DFT results

We ran HSE06 with spin–orbit coupling on AgInTeS (Cc) and found that its 600 K thermoelectric power (TEP) without doping is -665 uV/K and its 900 K thermoelectric power (TEP) without doping is -472 uV/K. When Cl on O's site in SrVO2(SeO3)F (Pbca) (site 8c at 0.13 0.61 0.39) is calculated with r2SCAN with HSE06 band edges, the ZPL (h⁺ capture at q = 0) is 3.09 eV, the Franck–Condon shift for hole capture at charge 0 is 1.45 eV, the average phonon energy ⟨ħω⟩ for hole trapping at a defect of charge 0 is 46 meV, the Huang–Rhys factor S (lower bound, hole capture, q = 0) is 31.7, the classical hole capture barrier from the configuration coordinate diagram (initial charge 0) is 0.46 eV and the vertical emission energy for radiative hole capture by the 0 state is 1.64 eV. When AuNi2Zn (I-4m2) is calculated with DFT-PBEsol, the bulk modulus is 186 GPa. When Al₃As₂Sb (Pmn2₁) is calculated with DFT (r2SCAN), the atomic volume is 24.9 A^3/atom. When Cs2Te (P-3m1) is calculated with DFT (r2SCAN), the enthalpy of formation is -1.12 eV per atom. Experimentally, Cs2Te (Pnma) has a formation enthalpy of -363 kJ/mol (at 298.15 K, by solution calorimetry). When vanadium boride (V₃B₂) (P4/mbm) (at 300 K) is calculated with DFT (r2SCAN) (remark: metallic, and in good metals electrons carry most of the heat; the lattice part leaves out scattering by electrons, so may be too high), the electronic heat conductivity λe at 300 K by the Wiedemann–Franz–Lorenz law is 75 W m⁻¹ K⁻¹, the a-axis lattice thermal conductivity is 120 W m⁻¹ K⁻¹, the κL,b is 120 W m⁻¹ K⁻¹ and the lattice thermal conductivity along [001] is 130 W m⁻¹ K⁻¹. When double perovskite Ba2ScTaO6 (Fm-3m) is calculated with DFT (r2SCAN) (remark: without LO-TO splitting), the ω_max(Γ) is 813 1/cm. We ran r2SCAN+U on bismuth iron indium oxide (Bi₂FeInO₆) (R3) and found that its energy separation to the next valence band of the same spin is 0.00 eV. When nickel fluoride (NiF₃) (R3̄) is calculated with r2SCAN+U, the enthalpy of formation is -1.85 eV per atom. When intermetallic ScAu₂In (Fm3̄m) is calculated with DFT (r2SCAN), the modulus of elasticity in shear is 25 GPa and the E is 71 GPa. We ran r2SCAN+rVV10 on thallium lead iodide (TlPbI₃) (Cmcm) and found that its atomic volume is 40.6 A^3/atom. In experiments on TlPbI3 (Cmcm), the volume is 40.81 Å³/atom (diffraction). We ran r2SCAN+rVV10 on La₂Zr₂O₇ (110) (Fd3̄m) with a RuO₂ (100) (P4₂/mnm) overlayer (remark: this method failed a lab check: work of separation) and found that its ideal work of separation is 0.95 J/m2. We ran DFT (r2SCAN) on KBO2 (R-3c) and found that its principal component of the electric field gradient at the potassium site is 0.27 ×10²¹ V/m², its K-site field-gradient asymmetry parameter is 0.42, its K quadrupolar coupling constant CQ (absolute value) is 0.393 MHz, its K NQR frequency ν_NQR (highest line) is 0.202 MHz, its principal component of the electric field gradient at the boron site is 2.44 ×10²¹ V/m² and its B-site field-gradient asymmetry parameter is 0.77. When the ZrPtGe (100) (Pnma)/RbI (110) (Fm3̄m) interface is calculated with r2SCAN+rVV10 with HSE06 band edges (remark: this method failed a lab check: a barrier's change between two metals on one substrate), the n-SBH is 0.81 eV and the p-SBH is 3.80 eV. When calcium zinc phosphide (Ca₂ZnP₂) (Cmc2₁) is calculated with HSE06 with spin–orbit coupling, the thermoelectric power of the undoped crystal parallel to the a axis at 900 K is -536 uV/K, the thermoelectric power of the undoped crystal parallel to the b axis at 900 K is 328 uV/K and the undoped c-axis Seebeck coefficient at 900 K is -108 uV/K. We ran DFT (r2SCAN) on Pa2GeAs3 (P-4m2) and found that its principal component of the electric field gradient at the germanium site is -20.3 ×10²¹ V/m², its Ge-site field-gradient asymmetry parameter is 0.00, its Ge quadrupolar coupling constant CQ (absolute value) is 96.3 MHz and its Ge NQR frequency ν_NQR (highest line) is 16.0 MHz.